Q: What does PBE give for BaB2O2F4 (space group C2)?
A: The crystal density is 3.30 g/cm^3, the energy above the convex hull of competing phases is 21 meV per atom and the cohesive energy is 5.86 eV per atom.

Q: What does r2SCAN+rVV10 give for aluminum oxychloride (space group Pca21)?
A: The crystal density is 2.37 g/cm^3, the energy above the convex hull of competing phases is 39 meV per atom and the cohesive energy is 5.29 eV per atom.
As measured, AlOCl (Pmmn) has a density of 2.6 g/cm³ (powder, X-ray density, X-ray diffraction).

Task: estimate the r²SCAN result for Lu2CaTe2Br4 (space group C2/m).
Answer: high-frequency dielectric constant ε_∞ (r2SCAN) 4.40

Task: estimate the PBE result for Ni2CaSi2 (space group I4/mmm).
Answer: formation energy per atom -0.63 eV per atom

Task: estimate the r2SCAN+D4 result for PSI2Br (space group Pnma).
Answer: crystal lattice energy 78.0 kJ/mol and lattice energy without the van der Waals correction 40.6 kJ/mol

Q: What does r²SCAN give for zirconium monohydride (space group Pm-3)?
A: The average volume per atom is 12.5 Å³ per atom.
Measurements on ZrH (P42/mmc) find a volume of 13.01 Å³/atom (diffraction).

Q: What does r²SCAN give for cryolite-type sodium aluminum hexahydride?
A: The crystal density is 1.52 g/cm^3, the energy above the convex hull of competing phases is -13 meV per atom and the cohesive energy is 2.35 eV per atom.
As measured, it has a density of 1.45 g/cm³.

Task: estimate the r²SCAN result for InAg3 (space group P-3m1).
Answer: density of electronic states g(E) within roughly 0.2 eV on either side of the Fermi level 0.292 states/eV per atom and ⟨v_F⟩ 11.27 10⁵ m/s

Q: What does r²SCAN give for Ba2La2ZnW2O12 (space group R-3)?
A: The average volume per atom is 13.5 Å³ per atom.

Task: estimate the WC result for γ-molybdenum monocarbide.
Answer: density of electronic states g(E) within roughly 0.2 eV on either side of the Fermi level 0.213 states/eV per atom and ⟨v_F⟩ 5.635 10⁵ m/s

Q: What does PBEsol give for ZnK4AsP (space group R3m) (remark: doubtful)?
A: The mean clamped-ion dielectric constant is 4.922 and the zero-frequency electronic refractive index (directional average) is 2.219.

Task: estimate the PET-OMat-S (machine-learned potential) result for MoCoNiCu (space group I-4m2).
Answer: stiffness matrix element C44 103.7 GPa, isotropic Poisson ratio (VRH) 0.348, polycrystalline longitudinal sound velocity 5.685 km/s, transverse acoustic velocity v_T in polycrystalline form 2.741 km/s and elastic Debye temperature θ_D 400.3 K